First-principles data

According to DFT-r2SCAN, Zr2Ni2Ag (P4/mbm, no. 127) has an elastic shear modulus of 54.4 GPa, a Young's modulus E of 145 GPa, a Poisson ratio of 0.33, a density of 8.22 g cm⁻³, an incompressibility K of 143 GPa and a universal anisotropy index A^U of 0.13.
At the DFT-r2SCAN level, ScFe8Al3 (P3m1, no. 156) shows a net magnetic moment μ of 0.0 Bohr magnetons per atom.
According to DFT-r2SCAN, SrNiRhAl5 (Imm2, no. 44) has an E_f of -0.6 eV per atom.
At the r2SCAN+rVV10 level, Ca3GeI2 (C2/m) shows a net magnetic moment μ of 0.0 Bohr magnetons per atom.
According to r2SCAN+rVV10, the (010) surface of KSbSeS (Cc, no. 9) has a surface ionization energy of 5.0 eV.
According to DFT-PBEsol, Rb2LaBiTe2S2 (P2/m, no. 10) has a V/N of 34 Å^3/atom.
According to DFT-r2SCAN, MnRhP (P-62m, no. 189) (remark: metallic, and in good metals electrons carry most of the heat) has a B/G of 2.20, a P-wave velocity VP of 5.93 km s⁻¹, a transverse wave speed cT of 3.16 km s⁻¹, a mean sound velocity vm of 3.53 km s⁻¹, a θD of 441 K and a κ_min of 1.2 W m⁻¹ K⁻¹.
At the DFT-r2SCAN level, antifluorite K2O (Fm-3m) shows a V/N of 21 Å^3/atom. When it is measured, the volume is 22.22 Å³/atom (diffraction).
At the DFT-r2SCAN level, the (101) surface of SnGe (Pmma) shows a γ_surf of 0.6 J/m².
According to DFT-r2SCAN, Ti6VSb2 (P-62m, no. 189) has a density of electronic states at εF of 0.79 per eV per atom.
According to DFT-r2SCAN, Sc2ZnAl (Fm-3m, no. 225) has a L* value of 79, a CIELAB a* of 1, a b* value of 5 and a C* value in CIELAB color space of 5.
At the BEEF-vdW level, AlAg (Pmmn) shows a V/N of 17 Å^3/atom. Measurements on AlAg (R-3m) find a volume of 17.18 Å³/atom (diffraction).
According to DFT-HSE06, the Ga_Sn–N_O complex in rutile SnO2 (P4_2/mnm, no. 136) has a binding energy (EF at the CBM, positive = bound) of -0.26 eV and a binding energy (neutral defects, positive = bound) of 0.58 eV.
At the DFT-r2SCAN level, BaSrAgIn (Amm2, no. 38) shows an E_f of -0.4 eV per atom.
At the DFT-r2SCAN level, La4Ag3Ga (P4/mmm, no. 123) shows a worst-axis ρ0λ of 33.4 ×10⁻¹⁶ Ω m² and a transport spin polarization of -12 %.
According to DFT-r2SCAN, BaSiO3 (P-1, no. 2) has a dE_g/dP of 72.8 meV/GPa, a calculated band-gap deformation potential dE_g/d ln V of -4.70 eV, a calculated hydrostatic deformation potential of the lowest direct gap (dE/d ln V) of -4.76 eV and an incompressibility K of 64.5 GPa.
According to r2SCAN+U, NaSr2CeF8 (I-4m2, no. 119) has a Ce magnetic moment of 0.95 μB.
According to DFT-r2SCAN, Y4AsP2S (P2/m, no. 10) has an average partial charge on yttrium by Bader partitioning of 1.83 e, an average partial charge on arsenic by Bader partitioning of -1.86 e, an average partial charge on phosphorus by Bader partitioning of -1.96 e and an average partial charge on sulfur by Bader partitioning of -1.55 e.
According to DFT-r2SCAN, La3InPo6 (Cmc2_1, no. 36) (temperature: 300) has a phonon thermal conductivity along the c axis at 300 K from r2SCAN Boltzmann transport calculations of 0.97 W m⁻¹ K⁻¹.
At the r2SCAN with HSE06 band edges level, Si_B in ZnTi(BO3)2 (P2_1/c, no. 14) (in the growth environment that most promotes this defect) (remark: further charges may be stable) shows a midgap formation energy of -0.15 eV.
At the r2SCAN+U ΔSCF, scaled to measurement level, LiYH4 (P2/c) shows an estimated position of the lowest-energy 4f–5d absorption of trivalent cerium of 1.78 eV.
At the DFT-r2SCAN level, Pb2TmSbO6 (C2/m, no. 12) shows an average partial charge on lead by Bader partitioning of 1.39 e, an average partial charge on thulium by Bader partitioning of 2.21 e, an average partial charge on antimony by Bader partitioning of 3.07 e and an average partial charge on oxygen by Bader partitioning of -1.35 e.
According to r2SCAN+U, Co3(BO3)2 (Pnnm) has a distance to the convex hull of 8 meV/atom and a density of 4.66 g cm⁻³.
According to r2SCAN+rVV10, the (0001) surface of 2H-NbS2 (outermost layer S, subsurface Nb, from the bulk band edges) has a surface ionization energy of 6.3 eV.
According to DFT-r2SCAN, Mg2Zn4Ga3 (P-1, no. 2) has a K0 of 68 GPa.
At the DFT-r2SCAN level, Sc4ZrO (C2/m, no. 12) shows a K0 of 82 GPa.
At the EAM (force field) level, PtAg (Pmmn) shows a K0 of 156 GPa.
According to DFT-r2SCAN, PaNiRh2 (P4/mmm, no. 123) has an imaginary part of the interband dielectric function at 0.5 eV of 9.7, an imaginary part of the interband dielectric function at 0.75 eV of 16, an imaginary part of the interband dielectric function at 1 eV of 17, an imaginary part of the interband dielectric function at 1.25 eV of 16, an imaginary part of the interband dielectric function at 1.5 eV of 17 and an imaginary part of the interband dielectric function at 2 eV of 17.
At the r2SCAN+rVV10 level, HfS3 (P21/m) (temperature: 300) shows a phonon thermal conductivity along the c axis at 300 K from r2SCAN Boltzmann transport calculations of 1.70 W m⁻¹ K⁻¹.
At the DFT-r2SCAN level, Mg2MoGa3 (Cmcm, no. 63) shows a worst-axis ρ0λ of 29.7 ×10⁻¹⁶ Ω m².
At the DFT-r2SCAN level, DyOsB2 (Pnma, no. 62) shows a plasma frequency along the a axis of 2.1 eV, a b-axis plasma energy of 1.9 eV and a c-axis plasma frequency of 1.7 eV.
According to MACE-MPA-0 (machine-learned potential), Mo3Rh2Cu3 (R32) has a modulus of rigidity (Hill average) of 71.48 GPa, a Hill Young's modulus EH of 193.7 GPa, a C11 of 310.3 GPa, a C12 of 170.9 GPa, a C13 of 181.7 GPa and a C33 of 311.8 GPa.